Calculated properties

Compound & Space group & System & Functional & Remark & Magnetic moment [Bohr magnetons per atom] & experiment \\
\hline
monoclinic Ti$_4$V$_3$Mo$_4$ & C2/m, monoclinic & - & r2SCAN & - & 0.00 & - \\
hexagonal PuF$_3$ & P6$_3$/mmc, hexagonal & - & r2SCAN & - & 1.25 & - \\
hexagonal CrW$_3$S$_8$ & P$\bar{6}$m2, hexagonal & - & r2SCAN+rVV10 & - & 0.00 & - \\
monoclinic CsLiFeCrV$_2$O$_9$ & P2$_1$/m, monoclinic & - & r2SCAN & the magnetic order is undecided & 0.13 & - \\
RuCoPtPd & Pmmm & on the lattice of FeCoPtPd & LDA & - & 0.42 & - \\
orthorhombic Mn$_5$SiC & Cmcm, orthorhombic & - & r2SCAN & - & 0.76 & Mn5SiC (Cmc21): net moment 0.3 μB/atom (at 3 K, by magnetisation measurements, on a powder) \\
tetragonal SrMn$_2$As$_2$ & I4/mmm, tetragonal & at 0.5 GPa & MS-PBEl & - & 0.00 & - \\
CsSnCl3 & R3m & - & r2SCAN+rVV10 & - & 0.00 & - \\
LiScPdNi & F-43m & on the lattice of MgScPdNi & PBEsol & - & 0.00 & - \\
α′-NaV$_2$O$_5$ & - & - & B3LYP & in its own antiferromagnetic order & 0.00 & - \\
tetragonal NaCu$_2$AmF$_8$ & I422, tetragonal & - & r2SCAN & - & 0.33 & - \\
monoclinic ScNb$_2$O$_6$ & P2$_1$/c, monoclinic & - & r2SCAN & the magnetic order is undecided & 0.10 & - \\
orthorhombic Ni$_8$ZnSi$_2$ & Immm, orthorhombic & - & r2SCAN & - & 0.00 & - \\
Zr$_2$CS MAX phase & - & - & r2SCAN & - & 0.00 & - \\
hexagonal Y$_3$FeMg$_5$ & P$\bar{6}$2m, hexagonal & cell parameters taken from Y$_3$FeIn$_5$ & HISS & - & 0.31 & - \\
triclinic Tl$_2$FeSbO$_6$ & P1, triclinic & - & r2SCAN+U & - & 0.00 & - \\
rhombohedral Eu$_3$SnI$_8$ & R$\bar{3}$m, rhombohedral & - & r2SCAN+rVV10 & - & 1.75 & - \\
monoclinic ordered Zr$_{0.5}$Ti$_{0.5}$O$_2$ & P2/c, monoclinic & - & r2SCAN+U & - & 0.00 & - \\
tetragonal CrSnMoO$_6$ & P4$_2$nm, tetragonal & - & r2SCAN+U & - & 0.44 & - \\
monoclinic Ba$_2$BiPuO$_6$ & C2/m, monoclinic & - & r2SCAN & - & 0.00 & - \\
TaPtGa & F-43m & - & r2SCAN & - & 0.00 & - \\
orthorhombic Ni$_2$BiSbO$_8$ & Imm2, orthorhombic & - & HSE06 & - & 0.17 & - \\
tetragonal EuGd$_2$S$_4$ & I$\bar{4}$2d, tetragonal & - & r2SCAN & the magnetic order is undecided & 1.00 & - \\
CrMnIr6 & P4/mmm & - & r2SCAN & - & 0.46 & - \\
trigonal TlZn$_3$RhSe$_5$ & P3m1, trigonal & - & HSE06 & - & 0.00 & - \\
monoclinic TlFe$_2$Br$_6$ & C2, monoclinic & - & r2SCAN+U+rVV10 & - & 0.00 & - \\
CuRuO3F & P-1 & - & r2SCAN+U & - & 0.00 & - \\
Cu2NiCo & P4/mmm & - & PBEsol & - & 0.55 & - \\
tetragonal Cu$_2$CoSnS$_4$ & I$\bar{4}$2m, tetragonal & - & r2SCAN & - & 0.00 & - \\
cubic Sc$_3$SnN & Pm$\bar{3}$m, cubic & - & PBEsol & - & 0.00 & - \\
Zr3VFe8 & R3m & - & r2SCAN & - & 1.10 & - \\
rhombohedral SrRhCl$_6$ & R$\bar{3}$m, rhombohedral & - & PBEsol & - & 0.12 & - \\